Calculated properties

As measured, InVO4 (Cmcm) has a volume of 13.53 Å³/atom (diffraction). According to TM, InVO₄ (#63) (remark: doubtful: the cell isn't fully relaxed) has a volume of 13.6 Å³ per atom.
At the r2SCAN+rVV10 level, ZrTi₄Te₈ (#166) shows a volume of 27.0 Å³ per atom.
According to r2SCAN, Ca₂BiO₄ (#55) has a volume of 14.3 Å³ per atom.
In experiments on VO(PO4) (Pnma), the volume is 11.87 Å³/atom (diffraction). At the r2SCAN level, VO(PO₄) (#15) shows a volume of 11.2 Å³ per atom.
At the r2SCAN level, Ba₂Rh₅Sb₄ (#69) shows a volume of 23.2 Å³ per atom.
At the PBEsol level, W5Sn (Cmmm) shows a volume of 16.3 Å³ per atom.
At the r2SCAN level, Sc₃AuAl₃Sn₂ (#189) shows a volume of 20.0 Å³ per atom.
According to r2SCAN+rVV10, RbSrAs (#129) has a volume of 38.8 Å³ per atom.
According to r2SCAN+rVV10, RhAu₃Sb₂ (#14) has a volume of 19.8 Å³ per atom.
At the PBEsol level, LaPdSn (#189) shows a volume of 23.2 Å³ per atom.
According to r2SCAN, SrVO3Cl (Pnma) has a volume of 15.4 Å³ per atom.
According to r2SCAN+rVV10, Tb₅BS₄ (#87) has a volume of 20.9 Å³ per atom.